Compound  Space group  Functional  Remark  B/G  Longitudinal sound velocity [km/s]  Shear sound velocity [km/s]  Mean acoustic wave velocity [km/s]  Debye temperature (ΘD) [K]  Lower limit of lattice thermal conductivity [W/mK]  experiment
LiCaBi  Pnma  r²SCAN+rVV10  -  1.29  3.60  2.22  2.45  247  0.51  -
α-Hg2MoO4  -  r²SCAN+rVV10  -  3.55  3.34  1.51  1.70  201  0.56  -
ordered Hg0.5Zn0.5S  Pmc2_1  DFT-r2SCAN  -  2.93  4.01  1.94  2.18  230  0.55  -
C8H12Br2Se  C2/c  r²SCAN+rVV10  -  2.03  3.00  1.64  1.83  249  0.73  -
Bi2CuO3(SO4)  C2/c  DFT-r2SCAN  -  2.57  3.64  1.84  2.06  257  0.71  -
Na2LiGaAs2  Cmce  DFT-r2SCAN  -  1.47  4.40  2.63  2.91  316  0.72  -
TiTa5  Cmmm  DFT-r2SCAN  metallic, and in good metals electrons carry most of the heat  3.15  4.16  1.97  2.21  252  0.66  -
BaCo2P2  I4/mmm  DFT-r2SCAN  metallic, and in good metals electrons carry most of the heat  1.65  5.24  3.03  3.36  383  0.92  Debye temperature = 354 K (calorimetric, T³ term of the low-temperature heat capacity)
YZnAsS  R-3m  DFT-r2SCAN  -  2.77  4.57  2.26  2.54  269  0.64  -
Sc3IrB7  Cmcm  DFT-r2SCAN  metallic, and in good metals electrons carry most of the heat  1.12  8.73  5.57  6.12  840  2.4  -
TiGeVO6  P4_2nm  r²SCAN+U  -  1.79  8.98  5.08  5.65  784  2.3  -
Zn4B6O13  I-43m  DFT-r2SCAN  -  2.11  8.76  4.72  5.27  753  2.3  -
AgSeS  P2/m  DFT-r2SCAN  metallic, and in good metals electrons carry most of the heat  5.20  3.73  1.46  1.65  173  0.46  -
HfPdAu  I4mm  DFT-r2SCAN  metallic, and in good metals electrons carry most of the heat  2.66  4.18  2.09  2.35  269  0.69  -
LiErGe  P-62m  DFT-r2SCAN  metallic, and in good metals electrons carry most of the heat  1.22  4.49  2.81  3.09  341  0.77  -
Y3ZnS2  Immm  DFT-r2SCAN  metallic, and in good metals electrons carry most of the heat  1.66  5.42  3.13  3.48  368  0.82  -
NaBa3IrO6  R-3c  DFT-r2SCAN  -  2.12  4.74  2.55  2.85  336  0.86  -
La4MgGa  Pm  DFT-r2SCAN  metallic, and in good metals electrons carry most of the heat  2.12  3.11  1.67  1.86  178  0.37  -
Fe3Cr2Si3O12  Cc  r²SCAN+U  -  2.18  7.74  4.13  4.61  637  1.9  -
ZrTiZn6  P-6m2  DFT-r2SCAN  metallic, and in good metals electrons carry most of the heat  3.15  4.71  2.22  2.50  300  0.83  -
Zr2PdAu3  P4mm  DFT-r2SCAN  metallic, and in good metals electrons carry most of the heat  2.87  4.26  2.08  2.33  264  0.67  -
AuTeCl7  P-1  r²SCAN+rVV10  -  2.46  2.09  1.07  1.20  118  0.26  -
C10H8CoN14  C2/c  r²SCAN+rVV10  -  4.21  4.24  1.80  2.04  271  0.87  -
SnBS3  P21/c  r²SCAN+rVV10  -  1.70  3.39  1.95  2.16  233  0.53  -